## Cu2GeSe3 (Pnma)
HSE results
calculated least direct gap: 0.84 eV
density: 5.36 g/cm³
energy above competing phases: 38 meV/atom
experimental value: Cu2GeSe3 (Imm2): band gap 0.78 eV; Cu2GeSe3 (monoclinic): density 5.622 g/cm³ (calculated from lattice parameters, X-ray)